With r²SCAN, we obtain for L12 Mn3Ge a modulus of rigidity (G) of 67.6 GPa, a Young modulus of 160 GPa, a Poisson's ratio (μ) of 0.18, a density of 7.14 g/cm3, a bulk modulus of 83.8 GPa and an elastic anisotropy index Aᵁ of 0.33. Measurements on Mn3Ge (hexagonal, P63/mmc) find a bulk modulus of 66 GPa (resonant ultrasound spectroscopy).
Calculations on PdAs2O6 (P-31m) (calculated at 600 K) with r²SCAN yield a cubic-to-harmonic force ratio in percent at classical thermal displacements of 16, a four-phonon percentage of the total scattering rate of heat-carrying phonons of 7 and a coherence contribution to lattice thermal conductivity in percent of 4.
Calculations on Ge–Sb–S glass (50 at.% Ge, 20 at.% Sb and 30 at.% S) with r2SCAN+rVV10 (remark: a learned potential made the glass) yield a density of 4.65 g/cm3.
With r2SCAN shifted to the HSE06 gap, we obtain for Ge2ON2 (Cc) a refractive index (589 nm, nearly ⊥ bc plane) of 1.95, a b-axis refractive index at 589 nm of 2.00 and an index of refraction at 589 nm for light polarized 7° from the c-axis of 2.04. Measurements on Ge2ON2 (phase not stated) find a refractive index of 1.8 (film, GeO2 layer nitrided by long ammonia anneal).
Calculations on the CuLa3SiS7 (11-20) surface (P63) (outermost layer La, subsurface LaS, from the bulk band edges) with HSE06 yield a surface electron affinity (EA) of 1.88 eV.
Calculations on C5H7N3 (P212121) with r2SCAN+rVV10 yield an energy separation between the two highest valence bands of 0.00 eV.
Calculations on RbCrV2O7 (P2/c) with r2SCAN+U yield a Nv at 300 K of 1.4e+21 per cm³, a separation of the two highest valence bands in the VBM spin channel of 0.00 eV and a splitting between the highest spin-up and highest spin-down valence states of 1.10 eV.
With r²SCAN, we obtain for Ca6N3Br2Cl (P-3m1) a modulus of rigidity (G) of 41.3 GPa, a Young modulus of 102 GPa, a Poisson's ratio (μ) of 0.23, a density of 3.33 g/cm3, a bulk modulus of 61.9 GPa and an elastic anisotropy index Aᵁ of 0.19.
Calculations on an O_{S} center in Li4P2S6 (P-3m1) (Wyckoff position 6i (0.11, 0.89, 0.74), at the chemical potential limit that most favours the defect) with r2SCAN with HSE06 band edges (remark: further charges may be stable) yield an E_form (EF at midgap) of 0.72 eV.
With SevenNet-0 (machine-learned potential), we obtain for CdGa3 (Cmmm) (+1% uniaxial strain along [010]) a strain energy per atom of 0.003 meV per atom and a stress along the uniaxial loading direction (positive for tension) of 0.004 GPa.
Calculations on GaZnHf (P-6m2) with Meep, on r2SCAN yield an extinction ratio of the wire grid at 365 nm of 43.0 dB and a TM transmittance of the wire-grid polarizer at 365 nm of 62 %.
With r2SCAN+U, we obtain for AlGaCoO4 (P41) a Co RMS displacement per axis at 0 K of 0.038 Å, a Ga RMS displacement per axis at 0 K of 0.034 Å, an Al RMS displacement per axis at 0 K of 0.042 Å and an O RMS displacement per axis at 0 K of 0.050 Å.
With r2SCAN with HSE06 band edges, we obtain for a Si_{i} center in Al2Si2O7 (C2/c) a zero-phonon transition energy for hole capture by the q = 0 defect of 4.00 eV, a Franck–Condon shift for hole capture at charge 0 of 1.68 eV, an emission peak energy for radiative hole capture in charge state 0 of 2.32 eV and a luminescence band width at 300 K for capture of a hole by the defect with charge 0 of 0.84 eV.
With PBEsol, we obtain for the W5Ta2 (0001) surface (R-3m) (6.4 Å thick film) a specific surface energy of 3.87 J/m2.
With HSE06, we obtain for C4H6N8O4 (Fdd2) a calculated band gap of 4.53 eV.
With r2SCAN with HSE06 band edges, we obtain for the interface between Tb and GaP(110) (remark: this method failed a lab check: a barrier's change between two contacts on one III–V crystal; this method failed a lab check: a barrier's change between two nitrides or other such compounds on Si or Ge; 4f levels left out) a φBn of 1.16 eV and a φBp of 1.08 eV.